Compound & Space group & Case & Functional & Remark & Result & lab value \\
\hline
LaRh$_{5}$Sb$_{2}$ & Immm, No. 71 & - & r2SCAN & - & modulus of rigidity 52.9 GPa; Young modulus 143 GPa; lateral contraction ratio ν 0.35; D$_{calc}$ 9.98 g/cm³; incompressibility K 154 GPa; universal anisotropy index (5G_V/G$_{R}$ + K$_{V}$/K$_{R}$ − 6) 0.52 & - \\
V5Ge3 & I4/mcm & - & r2SCANh & - & cell volume per atom 14.1 Å^3/atom & V5Ge3 (P63/mcm): volume 14.23 Å³/atom (diffraction) \\
SnGe & P-6m2 & - & r2SCAN & - & D$_{calc}$ 5.466 g/cm³; nearest-neighbor distance averaged over all atoms 2.628 Å; lattice parameter a 4.324 Å; c 14.36 Å; average distance from the Sn site to its 4 nearest neighbors 2.742 Å & - \\
Co$_{3}$Pt & I4/mmm, No. 139 & - & PBEsol+DMFT & - & maximum PM-phase persistent d-shell moment 0.909 μ_B; maximum instantaneous local moment of a d shell 1.677 μ_B; effective mass enhancement 2.375 & - \\
Ag$_{5}$Ca$_{3}$ & P$\bar{6}$2m, No. 189 & - & r2SCAN & - & V$_{zz}$ at the Ca nucleus 1.40 ×10²¹ V/m²; η of the EFG at Ca 0.62; size of the Ca NMR quadrupolar coupling C$_{Q}$ 1.38 MHz; highest pure quadrupole resonance frequency of calcium 0.283 MHz & - \\
Ga$_{2}$HfMgO$_{6}$ & R3, No. 146 & - & r2SCAN & - & cell volume per atom 10.5 Å^3/atom & - \\
AuS$_{3}$SrY & P2$_{1}$/m, No. 11 & - & r2SCAN shifted to the HSE06 gap & - & RI at 589 nm (close to the ab-plane normal) 2.67; n$_{b}$(589 nm) 2.75; refractive index at 589 nm in a direction 6° from the a axis 2.95 & - \\
CsCl-type AgLa & Pm$\bar{3}$m, No. 221 & - & HSEsol & - & compression modulus 57 GPa & bulk modulus 48.9 GPa (270 K, from measured elastic constants) \\
ClCu$_{2}$O$_{8}$Pb$_{2}$RuSr$_{2}$ & P4/mmm, No. 123 & - & r2SCAN+U & - & ruthenium 4d occupation number per atom 5.6; mean energy of the filled ruthenium 4d states measured from the valence band edge -4.67 eV; oxygen 2p occupation number per atom 5.1; mean energy of the filled oxygen 2p states measured from the valence band edge -2.93 eV; chlorine 3p occupation number per atom 5.5; mean energy of the filled chlorine 3p states measured from the valence band edge -2.28 eV & - \\
Ca$_{3}$O$_{4}$Sr & Pm$\bar{3}$m, No. 221 & - & r2SCAN & - & r2SCAN-BTE κ$_{l}$ ∥ a at 300 K 10.97 W/mK; lattice thermal conductivity along the b axis at 300 K (BTE, r2SCAN) 10.97 W/mK; c-axis lattice thermal conductivity at 300 K from the Boltzmann transport equation with r2SCAN 10.97 W/mK; r2SCAN BTE mean free path Λ$_{50}$ at 50% thermal conductivity accumulation at 300 K 74.5 nm; directionally averaged lattice thermal conductivity κ$_{l}$ at 300 K for a monoisotopic composition (Peierls–Boltzmann equation, r2SCAN) 11.05 W/mK; four-phonon contribution to the total scattering rate of heat-carrying phonons at 300 K (BTE, r2SCAN) 9.0 % & - \\
FeB-type MnB & Pnma & - & HSE06 & - & net spin moment 1.56 μB per atom & saturation moment per atom 0.93 μB (VSM) \\
InN$_{3}$Ti$_{4}$(0001) surface & P6$_{3}$/mmc, No. 194 & - & r2SCAN & - & WF 4.48 eV & - \\
rock-salt CaO & - & Co-for-Ca substitution & r2SCAN with HSE06 band edges & - & (+1/+2) level's depth below the conduction band minimum 4.79 eV; (0/+1) level relative to the valence band maximum 1.72 eV; (0/+1) level's depth below the conduction band minimum 3.59 eV; (−1/0) level relative to the valence band maximum 3.53 eV; (−1/0) level's depth below the conduction band minimum 1.78 eV & - \\
AgP$_{15}$ & P$\bar{1}$, No. 2 & P monovacancy, Wyckoff position 2i (0.37, 0.55, 0.63), at the chemical potential limit that most favours the defect & r2SCAN+rVV10 with HSE06 band edges & further charges may be stable & formation energy at the VBM for charge state +1 0.79 eV; formation energy at the VBM for charge state 0 1.75 eV; formation energy at the VBM for charge state -1 2.69 eV & - \\
Hf2NbTe2 & I4/mmm & - & r2SCAN+rVV10 & - & unscreened Drude plasma energy 3.59 eV; lowest of the three principal unscreened plasma energies 1.99 eV; lowest-energy plasmon 18.72 eV; solar absorptivity of the opaque material 56 %; VLT (10 nm film) 34 %; hyperbolic window width 0.00 eV & - \\
Ba$_{2}$O$_{5}$RbTa(1 0 0) surface & Immm, No. 71 & 6.1 Å thick film & HSE06 & - & calculated energy gap 3.10 eV & - \\